The electron affinity of Ne is not positive, as its atom forms no stable anion. Tables give the electron affinity of La as 0.56 eV. The electron affinity of Sn is 1.11 eV. What is the electron affinity of He? It is zero or negative, since the atom doesn't bind an extra electron.